{"compound": "copper dialuminide", "space_group": "I4/mmm", "method": "r2SCAN meta-GGA", "states at the Fermi level per eV per atom of its element (Cu 3d)": 0.097, "states at the Fermi level per eV per atom of its element (Al 3p)": 0.27}
{"compound": "Bi2Te3", "space_group": "P-3m1", "system": "electrons", "method": "r2SCAN+SOC", "remark": "The undoped crystal's own electrons and holes change the coefficient by 10 μV/K or more up to 10¹⁸ per cm³ at 300 K, up to 10¹⁹ at 600 K and up to 10²⁰ at 900 K, and the second set's often at heavier doping and lower temperature too. Those values hang on the gap, and on giving electrons and holes the same relaxation time. r2SCAN usually makes a gap too narrow. HSE06 gives these bands a gap of 0.11 eV", "Seebeck coefficient at 900 K (doping 1e+19 per cm³) [μV/K]": -45, "Seebeck coefficient at 900 K (doping 1e+20 per cm³) [μV/K]": -88}
{"compound": "LaAg2Ga2", "space_group": "P4/nmm", "method": "r2SCAN meta-GGA", "unscreened plasma energy of free electrons [eV]": 5.00, "least unscreened plasma energy over polarisations [eV]": 4.43, "lowest plasmon [eV]": 11.87, "plasmonic quality −ε1/ε2 at 633 nm": 0.65, "sunlight absorbed by an opaque piece [%]": 36, "daylight through a 10 nm film [%]": 34}
{"compound": "Y3Ru3Ge2Si", "space_group": "P-62m", "method": "r2SCAN meta-GGA", "field gradient Vzz (Ge) [×10²¹ V/m²]": 2.85, "field gradient's asymmetry (Ge)": 0.00, "quadrupole coupling size (Ge) [MHz]": 13.5, "highest NQR line (Ge) [MHz]": 2.25, "field gradient Vzz (Si) [×10²¹ V/m²]": -0.36, "field gradient's asymmetry (Si)": 0.00}
{"compound": "K2PbO3", "space_group": "Cmc21", "method": "r2SCAN meta-GGA", "mean on site force constant (K) [N/m]": 43, "mean on site force constant (Pb) [N/m]": 342, "mean on site force constant (O) [N/m]": 130}
{"compound": "bismuth triborate", "space_group": "Pca2_1", "lab value": "BiB3O6 (C2): bulk modulus 38 GPa (high-pressure powder XRD)", "method": "r2SCAN meta-GGA", "gap slope with pressure [meV/GPa]": 35.5, "calculated gap slope with log volume [eV]": -5.26, "calculated least direct gap slope with log volume [eV]": -4.65, "hydrostatic bulk modulus [GPa]": 148}
{"compound": "film of Ir3Bi on a-HfO2", "method": "r2SCAN meta-GGA", "remark": "a learned potential made the glass; this method failed a lab check: effective work function on HfO₂", "effective work function [eV]": 4.271}
{"compound": "Cr2Ni2AgAu3", "space_group": "Fmmm", "system": "on the lattice of Cr2Pd2AgAu3", "method": "PBEsol+DMFT", "largest lasting moment of a d shell in the paramagnet [μB]": 4.489, "largest instantaneous moment of a d shell [μB]": 4.552}
{"compound": "Ba8AuZn2", "space_group": "C2/m", "method": "r2SCAN meta-GGA", "net spin moment (with spin-orbit coupling) [μB per formula unit]": 0.84}
{"compound": "LaSc3Fe", "space_group": "Pm-3m", "method": "r2SCAN meta-GGA", "electrons per atom (filled shells, La 5d)": 2.6, "band centre from the Fermi level (filled shells, La 5d) [eV]": -1.21, "electrons per atom (filled shells, La 4f)": 0.1, "band centre from the Fermi level (filled shells, La 4f) [eV]": -0.69, "electrons per atom (filled shells, Sc 3d)": 1.7, "band centre from the Fermi level (filled shells, Sc 3d) [eV]": -1.31}
{"compound": "Ca2CuRuO6", "space_group": "C2", "method": "r2SCAN shifted to the HSE06 gap", "refractive index at 589 nm (along b)": 2.59, "refractive index at 589 nm (at 27° from c)": 2.15, "refractive index at 589 nm (at 62° from a)": 3.11}
{"compound": "Sr2SnS4", "space_group": "Pnma", "method": "r2SCAN+rVV10", "elastic constant (C44) [GPa]": 16.2, "elastic constant (C55) [GPa]": 17.0, "elastic constant (C66) [GPa]": 12.4}
{"compound": "Ti7Ni", "space_group": "Im-3m", "method": "PET-OMat-S (machine-learned potential)", "volume [Å³/atom]": 16}
{"compound": "MoMn2C", "space_group": "Pnma", "system": "double counting: fixed, bands: r2scan, kelvin: 600", "method": "r2SCAN+DMFT at 600 K with a fixed double counting", "magnetic ions' share of the states at the poorer edge of the gap by DMFT, taken as 0 if there is no gap or a wide band sets it [%]": 0.00}
{"compound": "La2CrO2Se2", "space_group": "P-1", "method": "r2SCAN meta-GGA", "mean on site force constant (La) [N/m]": 157, "mean on site force constant (Cr) [N/m]": 138, "mean on site force constant (O) [N/m]": 152, "mean on site force constant (Se) [N/m]": 73}
{"compound": "film of cubic LuMg(100) on orthorhombic GeAsSe(001)", "method": "r2SCAN+rVV10 with HSE06 band edges", "remark": "this method failed a lab check: a barrier's change between two metals on one substrate", "electron barrier [eV]": 1.45, "hole barrier [eV]": 0.83}
{"compound": "Na2RaSiO4", "space_group": "I-42m", "method": "r2SCAN meta-GGA", "remark": "the crystal is unstable", "energy given off in reacting with ice [eV per molecule]": 1.02}
{"compound": "Hf4C3N", "space_group": "R-3m", "method": "r2SCAN meta-GGA", "formation energy [eV/atom]": -1.3}
{"compound": "Ga2B4As3Sb3", "space_group": "P3m1", "method": "DFT (PBEsol)", "elastic constant C33 [GPa]": 218.9, "elastic constant C44 [GPa]": 57.76, "Poisson's ratio (Hill average)": 0.209, "Vickers hardness (empirical estimate) [GPa]": 10.16, "longitudinal speed of sound in a polycrystal [km/s]": 5.645, "transverse speed of sound in a polycrystal [km/s]": 3.424}
{"compound": "Sr2PtSn", "space_group": "P2_1/m", "method": "HSE06 hybrid DFT", "calculated band gap with spin-orbit coupling [eV]": 0.00}
{"compound": "Ni5RhCu2", "space_group": "Immm", "method": "r2SCAN+SOC", "spin magnetisation [T]": 0.52}
{"compound": "(100)-oriented SnF3 surface", "space_group": "Fm-3m", "system": "top layer F, then Sn2F4", "method": "r2SCAN meta-GGA", "surface energy [J/m2]": 0.1}
{"compound": "Ba4NTe", "space_group": "C2/c", "method": "r2SCAN+rVV10", "electrons per atom (filled shells, Ba 5p)": 6.0, "band centre from the Fermi level (filled shells, Ba 5p) [eV]": -14.37, "electrons per atom (filled shells, N 2p)": 4.7, "band centre from the Fermi level (filled shells, N 2p) [eV]": -2.21, "electrons per atom (filled shells, Te 5s)": 1.9, "band centre from the Fermi level (filled shells, Te 5s) [eV]": -11.64}
{"compound": "CaCl2-type calcium bromide", "method": "r2SCAN+rVV10", "mean Bader charge (Ca) [e]": 1.58, "mean Bader charge (Br) [e]": -0.79}
{"compound": "Al10Ge2O19", "space_group": "Cmc2_1", "method": "r2SCAN meta-GGA", "mean Bader basin volume (Al) [Å³]": 3.4, "mean Bader basin volume (Ge) [Å³]": 7.3, "mean Bader basin volume (O) [Å³]": 15.2}
{"compound": "SrCaZnSb2", "space_group": "Cmc2_1", "system": "electrons", "method": "r2SCAN+SOC", "remark": "The undoped crystal's own electrons and holes change the coefficient by 10 μV/K or more up to 10¹⁹ per cm³ at 600 K and up to 10¹⁹ at 900 K, and the second set's often at heavier doping and lower temperature too. Those values hang on the gap, and on giving electrons and holes the same relaxation time. r2SCAN usually makes a gap too narrow. HSE06 gives these bands a gap of 0.42 eV", "highest power factor over relaxation time (300 K) [×10¹⁰ W/(m K² s)]": 3.8, "highest power factor over relaxation time (600 K) [×10¹⁰ W/(m K² s)]": 10, "highest power factor over relaxation time (900 K) [×10¹⁰ W/(m K² s)]": 18}
{"compound": "CuZnO(AsO4)", "space_group": "Pnnm", "method": "r2SCAN meta-GGA", "nearest neighbours (As–O) [Å]": 1.66, "nearest neighbours (Cu–O) [Å]": 1.81, "nearest neighbours (Zn–O) [Å]": 1.93}
{"compound": "KUO3", "space_group": "Pm-3m", "method": "r2SCAN+U", "calculated least direct gap [eV]": 2.46, "calculated band gap with spin-orbit coupling [eV]": 2.01}
{"compound": "ordered Hf0.5Zr0.5O2", "space_group": "I-4m2", "system": "+0.75% biaxial strain in the (001) plane", "method": "r2SCAN meta-GGA", "strain normal to the (001) plane [%]": -0.912}
{"compound": "Ba4Mn3TiO12", "space_group": "R-3m", "method": "r2SCAN+U", "mean phonon frequency (Ba) [cm-1]": 110, "mean phonon frequency (Mn) [cm-1]": 335, "mean phonon frequency (Ti) [cm-1]": 277, "mean phonon frequency (O) [cm-1]": 410}
{"compound": "Nb3B4", "space_group": "Immm", "system": "+1.2% uniaxial strain along [100]", "method": "optPBE-vdW", "density of states within about 0.2 eV of the Fermi level [states/eV per atom]": 0.299}
{"compound": "Mn3Sn", "space_group": "Fm-3m", "method": "r2SCAN meta-GGA", "mean Bader charge (Mn) [e]": 0.24, "mean Bader charge (Sn) [e]": -0.71}